Rb2AgVTe4 [Fddd] by r²SCAN+rVV10 → Bader partial charge averaged over Rb sites 0.80 e, Bader partial charge averaged over Ag sites 0.06 e, Bader partial charge averaged over V sites 1.16 e, Bader partial charge averaged over Te sites -0.71 e
amorphous Zr79Ba21 oxide by r²SCAN+rVV10 (remark: a learned potential made the glass) → specific heat capacity in the harmonic approximation at 500 K 0.486 J/g·K, specific heat capacity in the harmonic approximation at 600 K 0.500 J/g·K
sodium calcium europium fluoride NaCa$_2$EuF$_8$ [I4/mmm] by r2SCAN → Eu 5d electron count per atom (filled states) 0.9, normalized first moment of the occupied Eu 5d projected density of states about the VBM -3.45 eV, Eu 4f electron count per atom (filled states) 6.1, normalized first moment of the occupied Eu 4f projected density of states about the VBM -0.53 eV, F 2p electron count per atom (filled states) 5.7, normalized first moment of the occupied F 2p projected density of states about the VBM -2.60 eV
tantalum cobalt germanide TaCoGe$_2$ [P4/nmm], with the lattice vectors of HfCoGe$_2$ by SevenNet-0 (machine-learned potential) → modulus of rigidity (Hill average) 43.58 GPa, Hill-averaged Young's modulus 118.8 GPa, elastic modulus C$_{11}$ 179.0 GPa, elastic modulus C$_{12}$ 136.5 GPa, elastic modulus C$_{13}$ 119.5 GPa, elastic modulus C$_{33}$ 188.9 GPa
Li4HgAs2 [R-3m] by r²SCAN shifted to the HSE06 gap → theoretical onset energy in excess of the band gap E$_g$ 1.02 eV, absorption threshold for vertical transitions at α = 10 μm⁻¹ 2.63 eV, linear absorption coefficient (direct transitions, 589 nm) 1.0 per μm, ideal solar cell efficiency for a 0.5 μm thick absorber with direct absorption only 10.0 %
Sc$_8$Fe$_2$Pt intermetallic [C2/m] by r2SCAN → Bader partial charge averaged over Sc sites 1.17 e, Bader partial charge averaged over Fe sites -3.02 e, Bader partial charge averaged over Pt sites -3.29 e
Ni$_4$Rh$_7$Ir intermetallic [P$\bar{1}$] by r2SCAN → Ni–Rh nearest-neighbor distance 2.57 angstrom, shortest Rh–Rh distance 2.57 angstrom, Ni–Ir nearest-neighbor distance 2.63 angstrom
indium telluride InTe [Fm$\bar{3}$m] by rSCAN → density of states within about 0.2 eV of the Fermi energy 0.483 states/eV per atom, mean magnitude of the group velocity on the Fermi surface 9.453 10⁵ m/s
MgZrIn2 [P4/mmm] by r2SCAN → DOS(E$_F$) 0.30 per eV per atom
U$_3$Pt$_3$Sn$_4$ intermetallic [I$\bar{4}$3d] by r2SCAN → DOS(E$_F$) 0.97 per eV per atom
non-crystalline Si$_{0.42}$Y$_{0.4}$La$_{0.18}$O$_{1.2}$N$_{0.34}$ by a learned potential → density 4.555 g/cm3, atom density 72.320 atoms/nm³, mean cation co-ordination number 5.614
calcium rhodium aluminum silicide Ca$_2$Rh$_3$AlSi$_4$ [P$\bar{4}$m2] by r2SCAN → imaginary part of the interband dielectric function at 3 eV 8.0, imaginary part of the interband dielectric function at 5 eV 6.2
sodium indium chloride NaInCl$_4$ [Pbcn], point defect Vac$_{In}^{0}$, in the indium-rich limit by r²SCAN+rVV10 → formation enthalpy 7.0 eV
AsBa$_2$NZn [P2$_1$/m] by r²SCAN+rVV10 → C$_{44}$ 31.2 GPa, C$_{55}$ 24.1 GPa, C$_{66}$ 20.6 GPa, C$_{15}$ 1.4 GPa, C$_{25}$ 0.5 GPa, C$_{35}$ 9.0 GPa
chromium ruthenium arsenide CrRuAs$_2$ [Pmn2$_1$] by r2SCAN → magnetic moment at the Cr site 2.74 μ_B, magnetic moment at the Ru site 0.04 μ_B
gallium aluminum antimonide GaAl$_4$Sb$_5$ [Imm2] by r2SCAN → thermal expansion contribution to the band gap temperature coefficient at room temperature 0.00 meV/K, zero-point lattice expansion (ZPLE) contribution to the band gap ZPR -8 meV, ΔE$_g$(300 K) from thermal expansion (incl. zero-point) -3 meV
BaZrN$_2$ (001) (P4/nmm)/GaAs (100) (F$\bar{4}$3m) junction by r²SCAN+rVV10 → work of separation W$_{sep}$ 1.33 J/m^2, shortest interatomic distance across the interface 1.95 angstrom, dipole-induced potential shift at the interface -3.52 eV
Ca3Ti2VN6 [P-3m1] by r2SCAN (remark: the magnetic order is undecided) → total magnetic moment per atom 0.1 μB per atom
Mn$_4$S$_7$Sb$_2$ [P$\bar{1}$] by derived from Berry phases for the Born charges (r²SCAN+rVV10) → average Born effective charge of Sb 5.41 e
calcium hafnium oxide CaHfO$_3$ [P4mm] by r2SCAN → Hf 5d electron count per atom (filled states) 1.8, normalized first moment of the occupied Hf 5d projected density of states about the VBM -3.09 eV, O 2p electron count per atom (filled states) 5.1, normalized first moment of the occupied O 2p projected density of states about the VBM -2.02 eV
MnFe3Co2 [Cmmm], (010) surface, 11.9 Å film by PBEsol+DMFT → maximum dynamically screened moment of a d shell in the paramagnetic state 3.143 μ_B, highest instantaneous on-site magnetic moment of the d electrons 3.407 μ_B
AlN [R3m] by HSE06 → theoretical minimum direct band gap 5.56 eV, theoretical E$_g$^SOC 5.10 eV [experiment: AlN (F-43m): smallest direct gap 5.93 eV (film, spectroscopic ellipsometry); AlN (adamantine, P63mc): band gap 6.2 eV (300 K)]
MnIn2Se2S2 [C2] by r²SCAN+rVV10 shifted to the HSE06 gap → RI (long-wavelength limit) 2.45, ε$_{inf}$ 6.02, real refractive index (589 nm) 2.67, double refraction at long wavelengths 0.064, birefringence Δn at 589 nm 0.096, absorption threshold for vertical transitions at α = 1 μm⁻¹ 2.39 eV
MgSSe$_2$Zn$_2$ [Cm] by r2SCAN → effective mass of electrons 0.18 mₑ
ErAl2Ge2 [P-3m1] by r2SCAN → reflectance (λ = 450 nm) 45 %, reflectance (λ = 550 nm) 44 %, reflectance (λ = 633 nm) 45 %, reflectance (λ = 650 nm) 45 %
BaCaSi [Pnma] by r2SCAN → average Bader volume of Ba 32.0 Å³, average Bader volume of Ca 16.6 Å³, average Bader volume of Si 50.6 Å³
C$_4$H$_{12}$N$_2$O$_{10}$Se$_2$V$_2$ [P2$_1$/c] by r²SCAN+rVV10 → theoretical E$_g$ 3.1 eV
ScHfB4 [P6/mmm] by r2SCAN → ħω_max 100 meV
B$_2$BaBe$_2$O$_6$ [Fddd] by r2SCAN → max. polar LO freq. 1459 cm-1
gadolinium hafnium oxide Gd$_2$HfO$_5$ [Pnma] by r2SCAN → average self-force constant of Gd 199 N/m, average self-force constant of Hf 527 N/m, average self-force constant of O 190 N/m
barium copper silver antimonide Ba$_2$CuAgSb$_2$ [P$\bar{6}$m2], SL with (m, n) = (1, 1) by r²SCAN+D3(BJ) (remark: doubtful: it includes the strain energy of another functional's geometry) → heat of formation -0.8 eV per atom
BaPd$_6$Ga$_{12}$ intermetallic [R$\bar{3}$m] by r2SCAN → Ga 4p electron count per atom (filled states) 2.1, gallium 4p band centre (filled states only, Fermi level at zero) -3.79 eV